Simulation summary

Calculations on Ti$_{3}$N (P6$_{3}$22, #182) with DFT-PBEsol (remark: without LO-TO splitting) yield a highest zone-center phonon frequency of 601 cm⁻¹.

Calculations on NbV3Ni8 (Immm) (+0.5% biaxial strain in the (001) plane) with CHGNet 0.3.0 (machine-learned potential) (remark: without LO-TO splitting) yield a highest zone-center phonon frequency of 248 cm⁻¹.

Calculations on IrPdCuGa (F-43m) (+2% biaxial strain in the (001) plane, other dimensions held) with PET-MAD-S 1.6 (machine-learned potential) (remark: without LO-TO splitting) yield a highest zone-center phonon frequency of 200 cm⁻¹.

With MACE-MPA-0 (machine-learned potential), we obtain for Cd$_{5}$Hg$_{2}$Te$_{7}$ (R3m, #160) (remark: without LO-TO splitting) a highest zone-center phonon frequency of 149 cm⁻¹.

With r2SCAN+rVV10, we obtain for ordered Ba$_{2}$SiTe$_{2.5}$Se$_{1.5}$ (P1, #1) (remark: without LO-TO splitting) a highest zone-center phonon frequency of 410 cm⁻¹.

Calculations on ZrSn$_{2}$S$_{5}$Se (P3m1, #156) (-1.6% equibiaxial strain in (0001)) with r2SCAN+D3(BJ) (remark: without LO-TO splitting) yield a highest zone-center phonon frequency of 366 cm⁻¹.

Calculations on Hg$_{3}$Se$_{2}$Te (Imm2, #44) with Stillinger-Weber (force field) (remark: without LO-TO splitting) yield a highest zone-center phonon frequency of 211 cm⁻¹.

Calculations on trippkeite (copper(II) metaarsenite) with r2SCAN, harmonic (remark: without LO-TO splitting) yield a highest zone-center phonon frequency of 784 cm⁻¹. In experiments on CuAs2O4 (P42/mbc), the highest zone-centre phonon is 806.4 cm⁻¹ (tetragonal trippkeite (schafarzikite type), 295 K, Raman spectroscopy).